Simulation summary

Crystal & Space group & Case & Method & Result & lab value \\
\hline
NiCoSi$_2$ & P4/mmm & - & DFT-r2SCAN & DOS near E$_F$ (about ±0.2 eV) 0.471 states/eV per atom; ⟨v$_F$⟩ 4.143 10⁵ m/s; ħω_p (directional average) 5.349 eV; ħω_p,ab 5.496 eV; Drude plasma energy ħω_p along the c axis 5.041 eV; ρ × λ (directional average) 9.338 10⁻¹⁶ Ω m² & - \\
Cd$_3$In$_2$SnO$_8$ & Cm & - & MACE-MPA-0 (machine-learned potential) & Voigt–Reuss–Hill shear modulus 30.89 GPa; Hill Young's modulus E$_H$ 85.19 GPa; highest Gamma-point phonon wavenumber of the calculated cell 605.8 cm-1; Poisson's ratio (Hill) 0.379; polycrystalline longitudinal elastic wave velocity v$_l$ 4.939 km s⁻¹; speed of sound (shear waves, polycrystal) 2.181 km s⁻¹ & - \\
RbBaInI$_4$ & Cc & - & r2SCAN+rVV10 & ρ 4.82 g/cm3; E$_{coh}$ 3.16 eV atom⁻¹ & - \\
Cu$_2$GaCrO$_4$ & P$\bar{3}$m1 & - & r2SCAN+rVV10 & highest magnetic moment on any atom 2.40 μB; saturation magnetic polarisation J$_s$ 0.00 T; energetic preference for ferromagnetism over the lowest-lying alternative ordering -21 meV per magnetic atom & - \\
Hg$_7$Si$_{16}$O$_{32}$Cl$_{14}$ & P$\bar{1}$ & - & r2SCAN+rVV10 & E$_{form}$ -2.35 eV atom⁻¹ & - \\
2-CH$_3$-substituted Mg-based ZIF with F at ring positions 4 and 5 & - & - & r2SCAN-D4 & bulk modulus of elasticity 6.01 GPa; ρ 1.01 g/cm3 & - \\
BaReF$_6$ & R$\bar{3}$ & - & DFT-r2SCAN & calculated minimum direct band gap 2.72 eV & - \\
NbOI3 & C2 & - & r2SCAN+rVV10 & ρ 5.19 g/cm3; E$_{hull}$ (compound itself excluded from the hull) 1 meV atom⁻¹; E$_{coh}$ 4.00 eV atom⁻¹ & - \\
Pb$_2$ZrTiO$_6$ & Amm2 & pressure: 15 GPa & DFT (LDA) & calculated direct band gap 2.192 eV & - \\
Li$_6$NiCl$_8$ & Fm$\bar{3}$m & double counting: fixed, kelvin: 600 & PBEsol+DMFT at 600 K with a fixed double counting, paramagnetic & max. long-lived local moment m$_z$ (DMFT, PM phase) 1.7 μB; largest instantaneous local magnetic moment along one axis from DMFT 1.73 μB & - \\
Ta$_2$NiB$_2$ & P4/mbm & - & DFT-r2SCAN & ρ 13.22 g/cm3; E$_{coh}$ 7.27 eV atom⁻¹; DOS(E$_F$) 0.46 per eV per atom & - \\
Lu$_2$VPO$_8$ & I$\bar{4}$m2 & - & DFT-PBEsol & ρ 6.400 g/cm3; average nearest-neighbor distance 1.733 angstrom; cell parameter a 6.919 angstrom; c 6.068 angstrom; average bond length from P to its 4 closest atoms 1.554 angstrom; average bond length from V to its 4 closest atoms 1.703 angstrom & - \\
Hg$_2$IBr$_3$ & Pmc2$_1$ & - & r2SCAN+rVV10 & shear modulus of elasticity 6 GPa; elastic modulus (E) 15 GPa & - \\
NaLa$_3$CdO$_6$ & R$\bar{3}$c & compare: mixture & PBEsol against the same mixture & PBEsol energy relative to the mixture of competing phases 42 meV atom⁻¹ & - \\
θ-TaN & P-6m2 & - & r2SCAN+rVV10 & average volume per atom 10.8 Å3/atom & volume = 10.78 Å³/atom (diffraction) \\
hexagonal ReB$_2$ & - & pressure: 8 GPa & DFT-PBEsol & average volume per atom 8.8 Å3/atom & ReB2 (P63/mmc) at ambient pressure: volume = 9.08 Å³/atom (diffraction) \\
InAlO2 & Pbca & - & DFT-r2SCAN & calculated band-gap energy 1.05 eV & - \\
Ac$_2$CoMnO$_6$ & Fm$\bar{3}$m & - & r2SCAN+U & highest magnetic moment on any atom 2.78 μB; saturation magnetic polarisation J$_s$ 0.57 T; energetic preference for ferromagnetism over the lowest-lying alternative ordering 25 meV per magnetic atom & - \\
Co$_2$AlB$_2$ & Cmmm & - & DFT-PBE & ρ 6.12 g/cm3; E$_{hull}$ (compound itself excluded from the hull) 57 meV atom⁻¹; E$_{coh}$ 5.53 eV atom⁻¹; DOS(E$_F$) 0.59 per eV per atom & - \\
LaPdGe$_3$ & I4mm & - & DFT-r2SCAN & ρ 7.58 g/cm3; E$_{hull}$ (compound itself excluded from the hull) 2 meV atom⁻¹; E$_{coh}$ 4.64 eV atom⁻¹; DOS(E$_F$) 0.23 per eV per atom & - \\
KSnAs & P6$_3$mc & - & a fit to the RPA's screening (on r2SCAN's bands) & inverse screening length 1.11 Å⁻¹ & - \\
T′-phase Pr$_2$CuO$_4$ & - & - & DFT-PBE & ρ 6.77 g/cm3; E$_{hull}$ (compound itself excluded from the hull) 0 meV atom⁻¹; DOS(E$_F$) 0.11 per eV per atom & - \\
RuRhAl$_2$ & P4/mmm & - & MACE-MPA-0 (machine-learned potential) & E$_{form}$ -0.93 eV atom⁻¹ & - \\
La$_2$MgO$_2$Se$_2$ & P4$_2$/nmc & - & DFT-PBE & E$_{form}$ -2.56 eV atom⁻¹ & - \\
CuSbPCl & P3m1 & isolated sheet, 4-layer stack & DFT (LDA) & energy of cleavage 0.61 J m⁻² & - \\
Th$_2$Au & I4/mcm & - & DFT-r2SCAN & ρ 13.08 g/cm3; E$_{hull}$ (compound itself excluded from the hull) -2 meV atom⁻¹; E$_{coh}$ 5.56 eV atom⁻¹; DOS(E$_F$) 1.15 per eV per atom & - \\
Zr$_6$CoAl$_2$ & P$\bar{6}$2m & - & r2SCAN, for the best-conducting or the mean polarisation & energy of the lowest-lying plasmon mode for the most conducting or the mean polarization 16.33 eV & - \\
Li2HPO4 & Pnma & - & DFT-HSE06 & calculated band-gap energy 7.14 eV & - \\
Zr3Mo2S10 & P312 & - & r2SCAN+rVV10 & net magnetic moment μ 0.00 μB per atom & - \\
Co$_4$AlP$_3$ & Pmc2$_1$ & - & DFT-r2SCAN & net magnetic moment μ 0.00 μB per atom & - \\
T′-phase Nd$_2$CuO$_4$ & - & - & DFT-PBE & ρ 7.06 g/cm3; E$_{hull}$ (compound itself excluded from the hull) 0 meV atom⁻¹; DOS(E$_F$) 0.11 per eV per atom & density = 7.3 g/cm³ (tetragonal) \\
Heusler HfPd$_2$Ga & - & - & DFT (LDA) & bulk modulus B 189 GPa & - \\